Calculated properties

Within r²SCAN+rVV10, amorphous Al41Si35Ba24 oxide (remark: a learned potential made the glass) is found to have a vibrational entropy at 300 K of 2.13 k_B per atom and a zero point energy E_ZP of 87.2 meV/atom. V4Fe in C2/m was studied in r2SCAN meta-GGA, where its formation energy relative to the convex hull equals 41 meV/atom, its cohesive energy equals 4.70 eV atom⁻¹, its density of states at the Fermi level equals 0.85 per eV per atom, its Sommerfeld constant without mass enhancement equals 9.95 mJ/(mol K²) and its theoretical density equals 6.80 g cm⁻³. LuRuH4 in Ama2, #40 was studied in r2SCAN meta-GGA, where its formation energy relative to the convex hull equals 0.0 meV/atom, its cohesive energy equals 3.84 eV atom⁻¹, its density of states at the Fermi level equals 0.10 per eV per atom, its Sommerfeld constant without mass enhancement equals 1.44 mJ/(mol K²) and its theoretical density equals 9.14 g cm⁻³. Nb5Ni in Cmmm (-2% biaxial strain in the (001) plane) was studied in PBEsol+DMFT, where its Sommerfeld parameter γ equals 15.780 mJ/(mol K²). Li2C2O2N8·4H2O in P-1 was studied in r²SCAN+rVV10, where its constant-volume heat capacity at 50 K equals 47 J/(mol K), its constant-volume heat capacity at 100 K equals 125 J/(mol K), its constant-volume heat capacity at 200 K equals 239 J/(mol K), its constant-volume heat capacity at 298 K equals 317 J/(mol K), its constant-volume heat capacity at 600 K equals 458 J/(mol K) and its constant-volume heat capacity at 1000 K equals 536 J/(mol K). Within r²SCAN+DMFT at 600 K with a fixed double counting, C15b GdMgNi4 is found to have a percentage of magnetic-ion-derived states at the poorer edge of the DMFT gap E_g, reported as 0 if E_g is zero or set by a wide band of 0.00 % and an electronic heat capacity coefficient by DMFT of 12.48 mJ/(mol K²). Within r2SCAN meta-GGA, URh6In in P4/mmm, #123 is found to have a formation energy relative to the convex hull of 0.0 meV/atom, a cohesive energy of 5.56 eV atom⁻¹, a density of states at the Fermi level of 0.71 per eV per atom, a Sommerfeld constant without mass enhancement of 13.36 mJ/(mol K²), a theoretical density of 13.02 g cm⁻³ and an E_form (SOC) of -0.530 eV atom⁻¹. Mn2Fe3Ga3 in Pmmm, #47 was studied in r2SCAN meta-GGA, where its formation energy relative to the convex hull equals 47 meV/atom, its cohesive energy equals 3.76 eV atom⁻¹, its density of states at the Fermi level equals 0.51 per eV per atom, its Sommerfeld constant without mass enhancement equals 9.68 mJ/(mol K²) and its theoretical density equals 7.80 g cm⁻³. ScZnCoGa in F-43m, #216 was studied in PBEsol+DMFT, where its Sommerfeld parameter γ equals 10.416 mJ/(mol K²). Within r2SCAN meta-GGA, Mg2Zr2C in R-3m, #166 is found to have a formation energy relative to the convex hull of 2 meV/atom, a cohesive energy of 4.93 eV atom⁻¹, a density of states at the Fermi level of 0.41 per eV per atom, a Sommerfeld constant without mass enhancement of 4.85 mJ/(mol K²) and a theoretical density of 4.06 g cm⁻³. MgRh2Ge2 in I4/mmm, #139 was studied in r2SCAN meta-GGA, where its formation energy relative to the convex hull equals 76 meV/atom, its cohesive energy equals 4.58 eV atom⁻¹, its density of states at the Fermi level equals 0.34 per eV per atom, its Sommerfeld constant without mass enhancement equals 4.05 mJ/(mol K²) and its theoretical density equals 7.39 g cm⁻³. Fe2TaSn in Fm-3m, #225 was studied in r2SCAN meta-GGA, where its formation energy relative to the convex hull equals 51 meV/atom, its cohesive energy equals 5.15 eV atom⁻¹, its density of states at the Fermi level equals 0.31 per eV per atom, its Sommerfeld constant without mass enhancement equals 2.92 mJ/(mol K²), its theoretical density equals 11.63 g cm⁻³ and its E_form (SOC) equals -0.010 eV atom⁻¹. Within r2SCAN meta-GGA, ε-ZrH2 is found to have an average linear CTE at room temperature of 5.626 ppm/°C, a Grüneisen γ(300 K) of 1.286, a C_p(300 K) of 30.00 J/(mol K) and an entropy at 298.15 K of 33.72 J/(mol K). In the lab, it shows a linear thermal expansion coefficient of 9.3 10⁻⁶/K (polycrystal, 297 to 573 K, X-ray diffraction), a heat capacity of 31 J/(mol K) (single crystal, 298 K) and a standard entropy of 35 J/(mol K) (single crystal, 298 K). Ti2Ni-type Mg2Pd was studied in r2SCAN meta-GGA, where its S_vib(50 K) equals 9.3 J/(mol K), its S_vib(100 K) equals 31.5 J/(mol K), its S_vib(200 K) equals 69.9 J/(mol K), its S_vib(298 K) equals 96.9 J/(mol K), its S_vib(600 K) equals 147.0 J/(mol K) and its S_vib(1000 K) equals 184.8 J/(mol K). RbSc5Te8 in C2/m, #12 was studied in r²SCAN+rVV10, where its S_vib(50 K) equals 98 J/(mol K), its S_vib(100 K) equals 244 J/(mol K), its S_vib(200 K) equals 448 J/(mol K), its S_vib(298 K) equals 580 J/(mol K), its S_vib(600 K) equals 819 J/(mol K) and its S_vib(1000 K) equals 995 J/(mol K). TaSb2 in C2/m, #12 (element: Sb) was studied in r²SCAN+rVV10, harmonic, where its edge wavenumber ratio ν_high/ν_low for the first gap in the r2SCAN lattice vibration spectrum (1 in the absence of a gap) equals 1.06, its r2SCAN ZPE equals 26.5 meV/atom, its r2SCAN vibrational entropy at 298 K equals 108.0 J/(mol K), its average vibrational frequency of Sb (r2SCAN) equals 144 cm-1, its antimony mean force constant ⟨F⟩ calculated with r2SCAN equals 161 N/m and its square root of the one-axis MSD of antimony atoms at 0 K calculated with the r²SCAN functional equals 0.0327 Å. amorphous ZnO-SiO2 (molar ratio 74:26) was studied in r²SCAN+rVV10 (remark: a learned potential made the glass), where its vibrational entropy at 300 K equals 2.47 k_B per atom and its zero point energy E_ZP equals 73.5 meV/atom. Within PBEsol+DMFT, the (001) facet of IrCo8 in I4/mmm, #139 (3.5 Å thick layer) is found to have a Sommerfeld parameter γ of 372.78 mJ/(mol K²). Fe2Pd5Pt5 in C2/m, #12 was studied in r2SCAN meta-GGA, where its formation energy relative to the convex hull equals 6 meV/atom, its cohesive energy equals 5.04 eV atom⁻¹, its density of states at the Fermi level equals 0.70 per eV per atom, its Sommerfeld constant without mass enhancement equals 19.8 mJ/(mol K²), its theoretical density equals 15.22 g cm⁻³ and its E_form (SOC) equals -0.182 eV atom⁻¹. Zr3Zn5 in Amm2, #38 was studied in r2SCAN meta-GGA, where its formation energy relative to the convex hull equals 116 meV/atom, its cohesive energy equals 3.30 eV atom⁻¹, its density of states at the Fermi level equals 0.49 per eV per atom, its Sommerfeld constant without mass enhancement equals 9.20 mJ/(mol K²) and its theoretical density equals 7.13 g cm⁻³. Li2PdBr5 in Cmcm, #63 was studied in r²SCAN+rVV10, where its formation energy relative to the convex hull equals 34 meV/atom, its cohesive energy equals 2.90 eV atom⁻¹, its density of states at the Fermi level equals 0.08 per eV per atom, its Sommerfeld constant without mass enhancement equals 1.52 mJ/(mol K²) and its theoretical density equals 4.21 g cm⁻³. Within r2SCAN meta-GGA, YbFe2Si2 in I4/mmm is found to have a formation energy relative to the convex hull of 0.0 meV/atom, a cohesive energy of 4.62 eV atom⁻¹, a density of states at the Fermi level of 0.87 per eV per atom, a Sommerfeld constant without mass enhancement of 10.25 mJ/(mol K²), a theoretical density of 7.41 g cm⁻³ and an E_form (SOC) of -0.496 eV atom⁻¹. Within r2SCAN meta-GGA, MgAu3 in I4/mmm, #139 is found to have a formation energy relative to the convex hull of 5 meV/atom, a cohesive energy of 3.40 eV atom⁻¹, a density of states at the Fermi level of 0.24 per eV per atom, a Sommerfeld constant without mass enhancement of 2.24 mJ/(mol K²), a theoretical density of 14.8 g cm⁻³ and an E_form (SOC) of -0.414 eV atom⁻¹. Within PBEsol+DMFT, TiCo2Sn in I4/mmm, #139 is found to have a Sommerfeld parameter γ of 25.764 mJ/(mol K²).